Computed values

Task: estimate the PBEsol + spin-orbit coupling result for LaNiZnSn2 (No. 129).
Answer: resistivity at 300 K (a) 16 μΩ cm and resistivity at 300 K (c) 54 μΩ cm

Task: estimate the r²SCAN result for Sc5MgIn2 (Amm2).
Answer: field gradient Vzz (Mg) -0.29 ×10²¹ V/m², field gradient's asymmetry (Mg) 0.86, quadrupole coupling size (Mg) 1.41 MHz and highest NQR line (Mg) 0.383 MHz

Q: What does r²SCAN give for Ba2DyReO6 (No. 225) (remark: 4f moments left out)?
A: The net moment is 0.0 μB/atom.

Q: What does HSE give for Ba2In6Cd (No. 164)?
A: The density of states within about 0.2 eV of the Fermi level is 0.445 states/eV per atom.

Task: estimate the r²SCAN+rVV10 result for CuPtMo2S6 (P3m1).
Answer: density 6.15 g/cm³, energy above competing phases 56 meV/atom, cohesive energy 4.77 eV/atom and states at Fermi level 0.32 per eV per atom

Task: estimate the r²SCAN+rVV10 result for BiS2 (C2/m).
Answer: gap slope with pressure -34.7 meV/GPa, calculated gap slope with log volume 1.15 eV, calculated least direct gap slope with log volume 0.44 eV and hydrostatic bulk modulus 33.1 GPa
As measured, it has a bulk modulus of 35.5 GPa (monoclinic high-pressure phase, powder XRD in diamond anvil cell).

Q: What does r²SCAN give for Sr6RuIr2O12 (C2/m)?
A: The electrons per atom (filled shells, Ru 4d) is 5.9, the band centre from the Fermi level (filled shells, Ru 4d) is -4.28 eV, the electrons per atom (filled shells, Ir 5d) is 6.7, the band centre from the Fermi level (filled shells, Ir 5d) is -3.88 eV, the electrons per atom (filled shells, O 2p) is 5.1 and the band centre from the Fermi level (filled shells, O 2p) is -3.89 eV.

Task: estimate the r²SCAN+rVV10 result for V3NiSb5 (C2/m).
Answer: largest atomic moment 1.79 μB, magnetisation 0.00 T, size of the spin polarisation at Fermi level 0.00 % and lead of parallel spins over the best other order -88 meV per magnetic atom

Q: What does r²SCAN give for CoIr3 (Imm2)?
A: The calculated band gap is 0.0 eV.

Task: estimate the r²SCAN+rVV10 result for CaPd2Bi3 (No. 26).
Answer: states at the Fermi level per eV per atom of its element (Ca 3d) 0.26, states at the Fermi level per eV per atom of its element (Pd 4d) 0.17, states at the Fermi level per eV per atom of its element (Bi 6s) 0.035 and states at the Fermi level per eV per atom of its element (Bi 6p) 0.43

Q: What does r²SCAN+rVV10 give for CsK2TeCl (No. 63)?
A: The electrons per atom (filled shells, Te 5p) is 5.4, the band centre from the valence band top (filled shells, Te 5p) is -0.54 eV, the electrons per atom (filled shells, Cl 3p) is 5.8 and the band centre from the valence band top (filled shells, Cl 3p) is -3.17 eV.

Task: estimate the HSE result for PdRuF6(10-10) surface (No. 148) (film thickness 7.2 Å).
Answer: surface ionization energy 7.2 eV